Computed values

## SmPt₂Ge₂ (P4/nmm, No. 129)
DFT (r2SCAN) results
elastic shear modulus: 30 GPa
Young's modulus E: 84 GPa

## C$_2$As$_2$F$_{12}$N$_2$Te$_4$ (P2$_1$/c, no. 14), at 8 GPa
BEEF-vdW results
mean atomic volume: 15 Å^3/atom

## bcc Ta, +2.4% strain applied along the [111] axis
WC results
electronic DOS in a window of about ±0.2 eV centered on the Fermi energy: 1.408 states/eV per atom
⟨v$_F$⟩: 5.729 10⁵ m/s
direction-averaged Drude plasma frequency: 8.809 eV
free-carrier plasma energy in the ab plane: 8.801 eV
ħω_p,c: 8.825 eV
orientation-averaged ρλ product: 4.216 10⁻¹⁶ Ω m²
experiment: unstrained Ta (Im-3m): plasma energy 7.2 eV (295 K, Drude fit), plasma energy 6.2 eV

## CaCo2AsN (Cmcm)
DFT (r2SCAN) results
electric field gradient V$_{zz}$ at Ca: 2.29 ×10²¹ V/m²
(V$_{xx}$ − V$_{yy}$)/V$_{zz}$ at the Ca site: 0.54
Ca quadrupolar coupling magnitude: 2.26 MHz
highest pure quadrupole resonance frequency of calcium: 0.469 MHz
electric field gradient V$_{zz}$ at Co: 3.20 ×10²¹ V/m²
(V$_{xx}$ − V$_{yy}$)/V$_{zz}$ at the Co site: 0.07

## Nb$_2$PdSe$_4$S$_2$ (C2/m, no. 12)
r2SCAN+rVV10 results
shortest Pd–Se distance: 2.45 Å
shortest Nb–S distance: 2.50 Å

## C$_{20}$H$_{12}$F$_4$N$_2$ (P2$_1$/c, no. 14)
r2SCAN+rVV10 results
average QTAIM atomic volume of C: 9.7 Å3
average QTAIM atomic volume of H: 6.3 Å3
average QTAIM atomic volume of N: 16.5 Å3
average QTAIM atomic volume of F: 15.4 Å3

## BeSnAsP (Cc, no. 9), (20-1) surface plane, terminated by P over Sn and, on the other side, terminated by As over Be
DFT (r2SCAN) results
average surface formation energy: 0.91 J/m^2
energy separation of unfilled surface states below the conduction-band bottom: 0.52 eV
isotropic part of the mean tensile surface stress: 0.5 N/m

## amorphous Co49Ni35B16
DFT (r2SCAN) results
remark: a learned potential made the glass; some cells are partly ordered; this method failed its lab check
κ$_{ph}$ at room temperature: 0.97 W/(m·K)

## cubic Sc$_2$O$_3$ (Ia-3, no. 206), Si-for-Sc substitution
PBE0 results
metastable (+1/0) thermodynamic transition level above the valence band edge: 5.74 eV
metastable (0/-1) thermodynamic transition level above the valence band edge: 5.19 eV

## a-O$_{66.67}$Zr$_{33.33}$
DFT (r2SCAN) results
remark: a learned potential made the glass
calculated band gap with tail states included: 4.05 eV

## rocksaline MgMoN$_2$, holes in the valence band
HSE06 + SOC results
S (600 K, doping 1e+18 cm⁻³): 490 uV/K
S (600 K, doping 1e+19 cm⁻³): 294 uV/K
S (600 K, doping 1e+20 cm⁻³): 123 uV/K

## intermetallic TaNiRuPd (Pmmm, no. 47)
DFT (r2SCAN) results
ρλ product along the least favorable axis: 19.2 ×10⁻¹⁶ Ω m²
spin polarisation of the current: -14 %

## Cu2Al2SeS3 (C2), (20-1) surface, ending in Cu over S, from the bulk band edges
hybrid DFT (HSE06) results
CBM depth below vacuum: 3.2 eV

## BaSnGeSbAs (P4$_2$, no. 77), temperature: 300, bands: hse06, carriers: electrons, doping: 19
AMSET without the carriers' screening of phonons (r2SCAN's bands fitted to HSE06's, with spin-orbit coupling) results
Seebeck coefficient calculated with AMSET at room temperature and an electron concentration of 10¹⁹ cm⁻³: -269 uV/K
maximum n-type power factor at room temperature (AMSET): 16.8 μW/(cm K²)
AMSET power factor at room temperature and optimal electron doping along the most favourable axis: 23.3 μW/(cm K²)
best-to-worst-axis S²σ ratio at room temperature from AMSET, at the electron concentration that maximizes the best-axis S²σ: 6.7
ZT at optimal n-type doping (T = 300 K, assumed κ$_L$): 0.36

## Ba$_2$CaLaSe$_4$ (barium calcium lanthanum selenide) (P2/m, no. 10)
r2SCAN+rVV10 results
Ba 5d partial density of states at the Fermi level per eV per Ba atom: 0.46
Ca 3d partial density of states at the Fermi level per eV per Ca atom: 0.17
La 5d partial density of states at the Fermi level per eV per La atom: 0.73
La 4f partial density of states at the Fermi level per eV per La atom: 0.10
Se 4p partial density of states at the Fermi level per eV per Se atom: 0.031

## K$_2$Hg$_2$(SO$_3$)Cl$_4$ (P2$_1$/m, no. 11)
DFT (r2SCAN) results
remark: has imaginary modes; without LO-TO splitting
highest optical phonon frequency at Γ: 1196 cm-1

## Pd8GaGe2 (C2/m)
DFT (r2SCAN) results
mean atomic volume: 15 Å^3/atom

## CsLiZn2H6 (C2/c)
DFT (r2SCAN) results
ΔE$_{hull}$: 14 meV atom⁻¹
energy of cohesion: 2.13 eV/atom
volumetric mass density: 2.75 g/cc

## ScNiCu4 (F-43m)
DFT (r2SCAN) results
incompressibility: 145 GPa

## YAl3N4 (Cm), Cu on Al's site
r2SCAN, against HSE06's band edges results
E$_C$ − E$_D$: 2.95 eV
acceptor level above the VBM: 1.11 eV
deepest defect level measured from the nearest band edge: 1.40 eV

## Rb$_3$ZnBr$_5$ (rubidium zinc bromide) (Pnma, no. 62)
r2SCAN+rVV10 results
electron band mass: 0.38 m₀

## VNi$_2$Ge (vanadium nickel germanide) (P2$_1$/m, no. 11)
BEEF-vdW results
remark: doubtful: it includes the strain energy of another functional's geometry
E$_f$: -0.2 eV/atom

## Sc8Ru2Ga (Imm2), (100) surface, ending in Sc8Ru2Ga over Sc8Ru2Ga
DFT (r2SCAN) results
outward displacement of the outermost Ru atoms relative to the slab centre: -0.46 Å
outward displacement of the outermost Ga atoms relative to the slab centre: -0.18 Å

## YSbO$_4$ (C2/c, no. 15)
DFT (r2SCAN) results
calculated E$_g$: 3.0 eV

## Cs$_2$CaThTe$_4$ (cesium calcium thorium telluride) (P2/m, no. 10)
r2SCAN+rVV10 results
mean atomic volume: 41 Å^3/atom

## Sr$_4$O$_3$F$_2$ (C2/m, no. 12)
DFT (r2SCAN) results
band center of the strongest IR absorption: 243 cm-1
IR intensity of the most intense mode: 1072 km/mol
total intensity of the IR-active modes: 3929 km/mol
max. polar LO freq.: 471 cm-1

## intermetallic Ba$_3$Ag$_2$Sn$_3$ (Cmcm, no. 63)
DFT (r2SCAN) results
ρλ product along the least favorable axis: 66.0 ×10⁻¹⁶ Ω m²

## Mg$_{10}$N$_4$SeS$_3$ (P1, no. 1)
DFT-PBEsol results
E$_f$: -1.0 eV/atom

## MgHg$_2$CdTe$_4$ (magnesium mercury cadmium telluride) (I-42m, no. 121)
r2SCAN+rVV10 results
E$_f$: -0.5 eV/atom

## CuAsO$_4$ (I-4, no. 82)
r2SCAN shifted to the HSE06 gap results
long-wavelength index of refraction: 2.26
electronic contribution to the dielectric constant: 5.13
refractive index at 589 nm: 2.61
long-wavelength Δn: 0.458
birefringence at 589 nm: 0.549
direct-transition absorption onset at α = 1 × 10⁴ cm⁻¹: 2.60 eV

## RbLuNiS$_3$ (rubidium lutetium nickel sulfide) (P2$_1$/m, no. 11)
r2SCAN+rVV10 results
magnetic moment per atom: 0.0 Bohr magnetons per atom

## Ba$_2$CaV$_2$Si$_4$O$_{14}$ (P1, no. 1)
r2SCAN+U results
second-order elastic constant C$_{45}$: 0.1 GPa
second-order elastic constant C$_{46}$: 9.0 GPa
second-order elastic constant C$_{56}$: 4.7 GPa